Formula & Space group & Theory & Result & measured \\
\hline
ordered Zr$_{0.5}$Ti$_{0.5}$NiSn & Pm, No. 6 & r2SCAN meta-GGA & shear modulus 77.6 GPa; E 195 GPa; Poisson's ratio 0.26; crystallographic density D$_x$ 7.54 g/cm^3; hydrostatic bulk modulus 134 GPa; universal anisotropic index 0.04 & - \\
CaLaNi2In4 & Amm2 & r2SCAN meta-GGA & shear modulus 30.9 GPa; E 80.6 GPa; Poisson's ratio 0.30; crystallographic density D$_x$ 7.14 g/cm^3; hydrostatic bulk modulus 64.5 GPa; universal anisotropic index 1.1 & - \\
Ti$_6$AuSb (titanium gold antimonide) & Pm-3, No. 200 & r2SCAN meta-GGA & shear modulus 75.2 GPa; E 189 GPa; Poisson's ratio 0.26; crystallographic density D$_x$ 7.40 g/cm^3; hydrostatic bulk modulus 129 GPa; universal anisotropic index 0.03 & - \\
CsNaTiF$_6$ (cesium sodium titanium fluoride) & Pbcm, No. 57 & r2SCAN meta-GGA & shear modulus 12.9 GPa; E 34.0 GPa; Poisson's ratio 0.32; crystallographic density D$_x$ 3.53 g/cm^3; hydrostatic bulk modulus 31.2 GPa; universal anisotropic index 0.85 & - \\
intermetallic Sr$_8$RhAgAu$_2$ & P2/m, No. 10 & r2SCAN meta-GGA & shear modulus 9.6 GPa; E 25.1 GPa; Poisson's ratio 0.31; crystallographic density D$_x$ 4.43 g/cm^3; hydrostatic bulk modulus 21.8 GPa; universal anisotropic index 0.41 & - \\
intermetallic MgV$_2$Rh$_9$ & P4/mmm, No. 123 & r2SCAN meta-GGA & shear modulus 129 GPa; E 327 GPa; Poisson's ratio 0.27; crystallographic density D$_x$ 10.6 g/cm^3; hydrostatic bulk modulus 239 GPa; universal anisotropic index 0.44 & - \\
intermetallic MnCo$_5$ & Cmmm, No. 65 & r2SCAN meta-GGA & shear modulus 59.2 GPa; E 160 GPa; Poisson's ratio 0.35; crystallographic density D$_x$ 8.55 g/cm^3; hydrostatic bulk modulus 176 GPa; universal anisotropic index 6.5 & - \\
TiCo2Pd & P4/mmm & r2SCAN meta-GGA & shear modulus 96.4 GPa; E 245 GPa; Poisson's ratio 0.27; crystallographic density D$_x$ 8.79 g/cm^3; hydrostatic bulk modulus 176 GPa; universal anisotropic index 0.73 & - \\
Na$_2$CoGeO$_4$ & Pc, No. 7 & r2SCAN+U & shear modulus 27 GPa; E 73 GPa & - \\
intermetallic WRuPd & Cmcm, No. 63 & r2SCAN meta-GGA & shear modulus 93.4 GPa; E 252 GPa; Poisson's ratio 0.35; crystallographic density D$_x$ 14.8 g/cm^3; hydrostatic bulk modulus 280 GPa; universal anisotropic index 0.62 & - \\
C$_5$H$_3$N$_2$S$_2$ & P2$_1$, No. 4 & r2SCAN+rVV10 & shear modulus 6.5 GPa; E 17.0 GPa; Poisson's ratio 0.31; crystallographic density D$_x$ 1.86 g/cm^3; hydrostatic bulk modulus 14.1 GPa; universal anisotropic index 8.8 & - \\
CsCl-type ScZn & - & r2SCAN meta-GGA & shear modulus 50 GPa; E 126 GPa & - \\
CdSiAsP & I2$_1$2$_1$2$_1$, No. 24 & r2SCAN meta-GGA & shear modulus 38.2 GPa; E 98.1 GPa; Poisson's ratio 0.28; crystallographic density D$_x$ 4.54 g/cm^3; hydrostatic bulk modulus 75.0 GPa; universal anisotropic index 0.73 & - \\
La$_5$AlTe$_4$ (lanthanum aluminum telluride) & I4/m, No. 87 & r2SCAN+rVV10 & shear modulus 29.0 GPa; E 74.0 GPa; Poisson's ratio 0.28; crystallographic density D$_x$ 6.05 g/cm^3; hydrostatic bulk modulus 55.7 GPa; universal anisotropic index 2.7 & - \\
SrLa3Mg4 & Pmmm & r2SCAN meta-GGA & shear modulus 18.9 GPa; E 46.9 GPa; Poisson's ratio 0.24; crystallographic density D$_x$ 3.81 g/cm^3; hydrostatic bulk modulus 30.4 GPa; universal anisotropic index 2.5 & - \\
BaBe(PO$_4$)F & Cc, No. 9 & r2SCAN meta-GGA & shear modulus 42 GPa; E 106 GPa & - \\
intermetallic HfZr$_2$Rh$_3$ & Immm, No. 71 & r2SCAN meta-GGA & shear modulus 62.4 GPa; E 168 GPa; Poisson's ratio 0.34; crystallographic density D$_x$ 10.4 g/cm^3; hydrostatic bulk modulus 177 GPa; universal anisotropic index 0.50 & - \\
intermetallic Zr$_2$Pt$_2$Au & P4/mbm, No. 127 & r2SCAN meta-GGA & shear modulus 54.9 GPa; E 149 GPa; Poisson's ratio 0.36; crystallographic density D$_x$ 13.6 g/cm^3; hydrostatic bulk modulus 171 GPa; universal anisotropic index 0.23 & - \\
Ca$_2$TiSiO$_6$ & Fm-3m, No. 225 & r2SCAN meta-GGA & shear modulus 139 GPa; E 343 GPa & shear modulus = 109 GPa (ultrasonic interferometry) \\
UGe2 & Cmmm & r2SCAN meta-GGA & shear modulus 56.5 GPa; E 138 GPa; Poisson's ratio 0.22; crystallographic density D$_x$ 9.99 g/cm^3; hydrostatic bulk modulus 78.4 GPa; universal anisotropic index 0.87 & - \\
intermetallic MgVPt$_6$ & P4/mmm, No. 123 & r2SCAN meta-GGA & shear modulus 104 GPa; E 270 GPa; Poisson's ratio 0.30; crystallographic density D$_x$ 17.3 g/cm^3; hydrostatic bulk modulus 231 GPa; universal anisotropic index 0.22 & - \\
La$_2$YAlN (lanthanum yttrium aluminum nitride) & P4/mmm, No. 123 & r2SCAN+rVV10 & shear modulus 50.9 GPa; E 125 GPa; Poisson's ratio 0.23; crystallographic density D$_x$ 5.47 g/cm^3; hydrostatic bulk modulus 77.0 GPa; universal anisotropic index 0.22 & - \\
bytízite (Cu$_3$SbSe$_3$) & - & r2SCAN meta-GGA & shear modulus 21.7 GPa; E 58.0 GPa; Poisson's ratio 0.33; crystallographic density D$_x$ 6.28 g/cm^3; hydrostatic bulk modulus 56.8 GPa; universal anisotropic index 0.19 & - \\
α-AuSe & C2/m, No. 12 & r2SCAN+rVV10 & shear modulus 14.9 GPa; E 39.4 GPa; Poisson's ratio 0.33; crystallographic density D$_x$ 9.75 g/cm^3; hydrostatic bulk modulus 33.3 GPa; universal anisotropic index 8.5 & - \\
intermetallic Nb$_2$AuIn & I4/mmm, No. 139 & r2SCAN meta-GGA & shear modulus 49.0 GPa; E 134 GPa; Poisson's ratio 0.37; crystallographic density D$_x$ 11.3 g/cm^3; hydrostatic bulk modulus 165 GPa; universal anisotropic index 6.8 & - \\
La$_2$MnRh$_3$P$_4$ (lanthanum manganese rhodium phosphide) & P-4m2, No. 115 & r2SCAN meta-GGA & shear modulus 63.4 GPa; E 165 GPa; Poisson's ratio 0.30; crystallographic density D$_x$ 7.36 g/cm^3; hydrostatic bulk modulus 136 GPa; universal anisotropic index 0.19 & - \\
intermetallic Hf$_2$Nb$_2$Ru & I4/mmm, No. 139 & r2SCAN meta-GGA & shear modulus 62.9 GPa; E 167 GPa; Poisson's ratio 0.33; crystallographic density D$_x$ 11.7 g/cm^3; hydrostatic bulk modulus 163 GPa; universal anisotropic index 0.27 & - \\
Nd5CoTe2 & Pbam & r2SCAN meta-GGA & shear modulus 26 GPa; E 67 GPa & - \\
Sr$_3$CaIr$_2$O$_9$ (strontium calcium iridium oxide) & P2$_1$/c, No. 14 & r2SCAN meta-GGA & shear modulus 63.4 GPa; E 166 GPa; Poisson's ratio 0.31; crystallographic density D$_x$ 6.98 g/cm^3; hydrostatic bulk modulus 146 GPa; universal anisotropic index 0.35 & - \\
Dy$_2$Sn$_2$O$_7$ (dysprosium tin oxide) & Fd-3m, No. 227 & r2SCAN meta-GGA & shear modulus 104 GPa; E 264 GPa & - \\
intermetallic MoPd$_8$ & I4/mmm, No. 139 & r2SCAN meta-GGA & shear modulus 69.3 GPa; E 187 GPa; Poisson's ratio 0.35; crystallographic density D$_x$ 11.8 g/cm^3; hydrostatic bulk modulus 201 GPa; universal anisotropic index 0.89 & - \\
C$_7$H$_6$Cl$_4$N$_2$O$_2$ & Cc, No. 9 & r2SCAN+rVV10 & shear modulus 5.3 GPa; E 14.2 GPa; Poisson's ratio 0.33; crystallographic density D$_x$ 1.80 g/cm^3; hydrostatic bulk modulus 13.5 GPa; universal anisotropic index 2.3 & - \\